compound & symmetry & case & theory & remark & result & measured \\
\hline
hexagonal Pa2Fe3Co & P6_3/mmc, #194 & - & r2SCAN & - & density ρ 12.29 g cm⁻³; energy relative to the most stable decomposition products 29 meV/atom; cohesive energy (E_coh) 5.31 eV atom⁻¹; DOS at EF 1.08 per eV per atom & - \\
Ga(IO3)3 & P63 & - & r2SCAN & - & vibrational free energy F_vib at T = 50 K 66 meV/atom; vibrational free energy F_vib at T = 100 K 63 meV/atom; vibrational free energy F_vib at T = 200 K 52 meV/atom; vibrational free energy F_vib at T = 298 K 32 meV/atom; vibrational free energy F_vib at T = 600 K -63 meV/atom; vibrational free energy F_vib at T = 1000 K -244 meV/atom & - \\
orthorhombic Ba6Cu2Al & Immm, #71 & - & r2SCAN & - & Bader volume averaged over Ba sites 38.8 Å^3; Bader volume averaged over Cu sites 36.7 Å^3; Bader volume averaged over Al sites 59.3 Å^3 & - \\
tetragonal Nb2NiRuSn2 & I-42d, #122 & V(Ni), at the chemical potential limit most favorable to the defect & r2SCAN with HSE06 band edges & - & formation energy in the 0 charge state with the Fermi level at the valence band maximum 1.92 eV & - \\
tetragonal KBiNb2O6 & P4mm, #99 & - & PBEsol & - & lowest optical phonon frequency at Γ (imaginary shown as negative) 39.27 cm-1 & - \\
scheelite-type CaMoO4 & I4_1/a, #88 & at the r2SCAN geometry & DD-RSH-CAM with spin-orbit coupling & - & calculated band-gap energy 6.4 eV & band gap 4.76 eV (single crystal, optical absorption edge) \\
Sr3Ca4Ag4 & Immm & - & r2SCAN & - & unscreened plasma energy of the conduction electrons 3.37 eV; lowest bulk plasmon energy 4.18 eV; width of the transparency window above the plasmon 0.00 eV; −Re(ε)/Im(ε) at a wavelength of 633 nm 1.8; solar energy absorption of an opaque layer 29 %; visible transmittance T_vis at a film thickness of 10 nm 56 % & - \\
HfO2-TiO2-Ta2O5 glass (26 mol% TiO2 and 4.2 mol% Ta2O5, balance HfO2) & - & - & r2SCAN+rVV10 & a learned potential made the glass & Cahill-Watson-Pohl minimum thermal conductivity at T = 300 K 0.95 W/(m K); Cahill-Pohl minimum thermal conductivity at high temperature 1.1 W/(m K); longitudinal sound speed cL 4.86 km/s; shear-wave velocity VS 2.59 km/s & - \\
AlB2-type CrB2 & P6/mmm & at 600 K & r2SCAN & metallic, and in good metals electrons carry most of the heat; the lattice part leaves out scattering by electrons, so may be too high & phonon thermal conductivity 35 W/(m K); isotope-pure lattice thermal conductivity (LTC) 38 W/(m K); κL at 100 nm grain size 19 W/(m K); phonon thermal diffusivity Dph 7.7 mm²/s; constant-volume volumetric heat capacity ρc_v 4.58 MJ/(m³ K); heat-capacity-weighted anharmonic linewidth (% of frequency) 1.4 & - \\
monoclinic Sr2SiO4 & - & (010)-oriented surface & r2SCAN & - & r2SCAN energy change on adsorption of CH4 without dissociation -0.22 eV & - \\
tetragonal Ti4CuAg & P4/mmm, #123 & - & r2SCAN & - & cell volume per atom 16 Å3/atom & - \\
monoclinic K2LaYS4 & P2/m, #10 & - & r2SCAN+rVV10 & - & cell volume per atom 27 Å3/atom & - \\
Cs2OsBr2F4 & Fmmm & - & r2SCAN+rVV10 shifted to the HSE06 gap & - & refractive index na at 589 nm 2.00; index of refraction along b at a wavelength of 589 nm 1.72; n (E ∥ c, λ = 589 nm) 1.68 & - \\
Ga5SbAs4 & I-4m2 & - & r2SCAN & doubtful & lowest optical phonon frequency at Γ (imaginary shown as negative) 53.80 cm-1 & - \\
Zr12AuAl3 & P4/mmm & - & r2SCAN & - & R(450 nm) 56 %; R(550 nm) 56 %; R(633 nm) 58 %; R(650 nm) 59 % & - \\
triclinic C16H20Co3N14O12 & P-1, #2 & - & r2SCAN+rVV10 & - & bulk modulus 24 GPa & - \\